* Zr2Al4C5 (space group R-3m): r²SCAN share of sunlight that a flat surface absorbs 64 %, plasmonic quality −ε1/ε2 at 633 nm 0.00, reflectance at 633 nm 46 %, transmittance of daylight through a film 10 nm thick 47 %, contrast of the reflectance between polarisations at 633 nm 5 points, ratio of the second-greatest to the greatest of the three principal plasma energies 1
* gamma-Mg2SiO4, under biaxial strain of +1.6% in the (001) plane, other dimensions fixed: GGA-PBE theoretical smallest direct gap 4.740 eV; vs experiment: unstrained Mg2SiO4 (Pnma): optical gap = 8.4 eV (optical absorption and reflectivity)
* TaSbO5 (space group I4mm): SevenNet-0 (machine-learned potential) lowest optical phonon at the zone centre (negative if imaginary) -127.3 cm⁻¹
* β-Sn: DFT-LDA density of states within about 0.2 eV of the Fermi level 0.472 states/eV per atom, mean Fermi velocity 12.83 10⁵ m/s
* BaSr2F6 (space group I4/mmm): PBE0 net moment 0.00 μB/atom
* YMnIn (space group Amm2): r²SCAN largest atomic moment 4.15 μB, magnetisation 0.17 T, size of the spin polarisation at Fermi level 71 %, lead of parallel spins over the best other order -132.5 meV per magnetic atom
* KC2N3 (space group R3): r²SCAN energy of formation -0.21 eV/atom
* LiCl·6H2O (space group Fmm2): r²SCAN+D3 volume 7.6 Å³/atom
* tetragonal LaVO4 (space group I41/amd): GGA-PBEsol energy of formation -3.04 eV/atom
* CaSiHF7 (space group Cm): r²SCAN+rVV10 density 2.79 g/cm³, energy above competing phases 29 meV/atom, cohesive energy 4.91 eV/atom
* 2H-TaS2, 2D sheet, 4-layer-thick film: vdW-DF-C09 cleavage energy 0.54 J/m2
* TiHfCO (space group P4/mmm): r²SCAN elastic constant C13 87.13 GPa, elastic constant C33 549.2 GPa, elastic constant C44 118.1 GPa, Poisson's ratio (Hill average) 0.242, longitudinal speed of sound in a polycrystal 6.909 km/s, transverse speed of sound in a polycrystal 4.029 km/s
* HInO2 (space group Pmn21): PET-OMAD-S (machine-learned potential) bulk modulus 130 GPa
* NH4ClO3 (space group R3m): r²SCAN+D4 energy of formation -0.41 eV/atom; vs experiment: NH4ClO3 (solid): formation enthalpy = -272 kJ/mol, or -0.313 eV/atom
* Ca2RuO4 (space group P21/c): r²SCAN energy of formation -2.38 eV/atom
* BeB2P3 (space group Imm2): r²SCAN volume 12.7 Å³/atom
* SrAlGeH (space group P3m1), (0001) plane strained biaxially by +2%: GGA-PBEsol longitudinal speed of sound in a polycrystal 4.906 km/s, transverse speed of sound in a polycrystal 3.121 km/s, elastic Debye temperature 381.6 K
* RhPtCuAl3 (space group P4mm): GGA-PBEsol (remark: doubtful: the cell is unstable against strain in DFT) elastic constant C11 178.4 GPa, elastic constant C12 193.9 GPa, elastic constant C13 152.2 GPa, elastic constant C33 236.3 GPa, elastic constant C44 100.2 GPa
* BaHI (space group P4/nmm): the Bethe-Salpeter equation (on r²SCAN's bands) binding energy of the lowest singlet exciton by the Bethe-Salpeter equation 0.284 eV, height of the lowest singlet exciton above the lowest triplet 20.6 meV
* LiTlPdF6 (space group P312): r²SCAN largest atomic moment 1.40 μB, magnetisation 0.00 T, lead of parallel spins over the best other order -6 meV per magnetic atom
* BaAs2O6 (space group C2/c): r²SCAN shear modulus 36.4 GPa, Young's modulus 93 GPa
* BaRhBi (space group P63/mmc): GGA-PBE energy of formation -0.47 eV/atom
* NiFeF6 (space group C2/m): r²SCAN+U energy of formation -2.21 eV/atom
* Ni2CuTe4 (space group Fd-3m): MACE-MPA-0 (machine-learned potential) volume 22.9 Å³/atom